First-principles data

When Cd2 O1 S1 (No. 36) is calculated with r2SCAN meta-GGA, the energy above hull (E_hull) is 94 meV atom⁻¹, the cohesive energy is 2.92 eV atom⁻¹ and the mass per unit volume is 5.96 g cm⁻³.

We ran r2SCAN+U on Hf1 Mo1 O6 Ta1 (No. 163) and found that its energy above hull (E_hull) is 101 meV atom⁻¹, its mass per unit volume is 8.43 g cm⁻³ and its formation energy with SOC is -3.012 eV atom⁻¹.

When C18H16CoN14O2 (No. 2) is calculated with r2SCAN+rVV10, the energy above hull (E_hull) is 248 meV atom⁻¹, the cohesive energy is 5.01 eV atom⁻¹ and the mass per unit volume is 1.75 g cm⁻³.

We ran r2SCAN meta-GGA on Bi1 O12 Tl2 U3 (No. 166) and found that its energy above hull (E_hull) is 94 meV atom⁻¹, its cohesive energy is 5.62 eV atom⁻¹, its mass per unit volume is 7.04 g cm⁻³ and its formation energy with SOC is -2.454 eV atom⁻¹.

When Bi2WO6 (Pca21) is calculated with r2SCAN meta-GGA, the energy above hull (E_hull) is 0.0 meV atom⁻¹, the cohesive energy is 5.13 eV atom⁻¹, the mass per unit volume is 9.28 g cm⁻³ and the formation energy with SOC is -1.732 eV atom⁻¹. In experiments on it, the density is 9.5 g/cm³ and the formation enthalpy is -1441 kJ/mol (oxide-melt solution calorimetry).

We ran r2SCAN+rVV10 on Cr1 Pu2 Rb3 Te6 (No. 12) and found that its energy above hull (E_hull) is 38 meV atom⁻¹, its cohesive energy is 3.58 eV atom⁻¹, its mass per unit volume is 6.00 g cm⁻³ and its formation energy with SOC is -1.176 eV atom⁻¹.

When F1 I1 O1 Sr2 (No. 67) is calculated with r2SCAN+rVV10, the energy above hull (E_hull) is 13 meV atom⁻¹, the cohesive energy is 4.92 eV atom⁻¹, the mass per unit volume is 4.62 g cm⁻³ and the formation energy with SOC is -3.104 eV atom⁻¹.

When Cl6 Ni1 Pd1 (No. 163) is calculated with r2SCAN+U+rVV10, the energy above hull (E_hull) is 0.0 meV atom⁻¹ and the mass per unit volume is 3.59 g cm⁻³.

We ran r2SCAN+rVV10 on antifluorite K2Te and found that its energy above hull (E_hull) is 0.0 meV atom⁻¹, its cohesive energy is 2.65 eV atom⁻¹, its mass per unit volume is 2.55 g cm⁻³ and its formation energy with SOC is -1.200 eV atom⁻¹. Measurements on it find a cohesive energy of 2.52 eV per atom (heats of formation) and a density of 2.52 g/cm³ (fluorite, pycnometric).

When Cr1 O12 W3 (No. 1) is calculated with r2SCAN meta-GGA, the energy above hull (E_hull) is 60 meV atom⁻¹, the cohesive energy is 5.94 eV atom⁻¹, the mass per unit volume is 6.45 g cm⁻³ and the formation energy with SOC is -2.083 eV atom⁻¹.

We ran r2SCAN meta-GGA on Cs1 F6 K5 (No. 12) and found that its energy above hull (E_hull) is 19 meV atom⁻¹, its cohesive energy is 3.75 eV atom⁻¹ and its mass per unit volume is 3.03 g cm⁻³.

We ran r2SCAN meta-GGA on Ag1 Ge1 O5 Ta1 (No. 15) and found that its energy above hull (E_hull) is 9 meV atom⁻¹, its cohesive energy is 5.68 eV atom⁻¹, its mass per unit volume is 6.97 g cm⁻³ and its formation energy with SOC is -2.066 eV atom⁻¹.

We ran r2SCAN+U on Cr1 O6 Pu1 Sr2 (No. 2) and found that its energy above hull (E_hull) is 5 meV atom⁻¹, its mass per unit volume is 7.07 g cm⁻³ and its formation energy with SOC is -3.105 eV atom⁻¹.

We ran r2SCAN+rVV10 on Li1 Na1 Pu2 Se4 (No. 63) and found that its energy above hull (E_hull) is 58 meV atom⁻¹, its cohesive energy is 4.31 eV atom⁻¹, its mass per unit volume is 6.62 g cm⁻³ and its formation energy with SOC is -1.671 eV atom⁻¹.

We ran r2SCAN+rVV10 on C18H12N2NiO4 (C2/m) and found that its energy above hull (E_hull) is 198 meV atom⁻¹, its cohesive energy is 5.42 eV atom⁻¹ and its mass per unit volume is 1.60 g cm⁻³.

We ran r2SCAN+U on Cu1 Mn1 Na2 O4 (No. 10) and found that its energy above hull (E_hull) is 42 meV atom⁻¹ and its mass per unit volume is 4.31 g cm⁻³.

We ran r2SCAN+rVV10 on K3CePm2Se6 (C2/m) (remark: 4f levels left out) and found that its energy above hull (E_hull) is 0.0 meV atom⁻¹, its mass per unit volume is 4.65 g cm⁻³ and its net magnetisation (Pm-4f moments not included) is 1 μB per formula unit.

We ran r2SCAN+U on Na3VSi4O11·H2O (No. 2) and found that its energy above hull (E_hull) is 4 meV atom⁻¹ and its mass per unit volume is 2.72 g cm⁻³.

When N2 O3 (No. 19) is calculated with r2SCAN+rVV10, the energy above hull (E_hull) is 168 meV atom⁻¹, the cohesive energy is 3.67 eV atom⁻¹ and the mass per unit volume is 1.91 g cm⁻³. In experiments on N2 O3 (solid), the density is 1.694 g/cm³ (158 K).

We ran r2SCAN+rVV10 on C16H14Br2CuN2O4 (No. 15) and found that its energy above hull (E_hull) is 392 meV atom⁻¹, its cohesive energy is 4.81 eV atom⁻¹ and its mass per unit volume is 2.17 g cm⁻³.

When LiBi2PdO6 (R3) is calculated with r2SCAN meta-GGA, the energy above hull (E_hull) is 59 meV atom⁻¹, the cohesive energy is 3.85 eV atom⁻¹, the mass per unit volume is 8.31 g cm⁻³ and the formation energy with SOC is -1.025 eV atom⁻¹.

When CeHo3S6 (P21/m) is calculated with r2SCAN meta-GGA (remark: 4f levels left out), the energy above hull (E_hull) is 0.0 meV atom⁻¹, the mass per unit volume is 5.84 g cm⁻³ and the net magnetisation (Ho-4f moments not included) is 1 μB per formula unit.

When CsTlCaF6 (Imma) is calculated with r2SCAN meta-GGA, the energy above hull (E_hull) is 62 meV atom⁻¹, the cohesive energy is 4.08 eV atom⁻¹, the mass per unit volume is 4.30 g cm⁻³ and the formation energy with SOC is -2.944 eV atom⁻¹.

When As1 Li2 Sc1 Se4 (No. 10) is calculated with r2SCAN meta-GGA, the energy above hull (E_hull) is 40 meV atom⁻¹, the cohesive energy is 3.72 eV atom⁻¹ and the mass per unit volume is 4.52 g cm⁻³.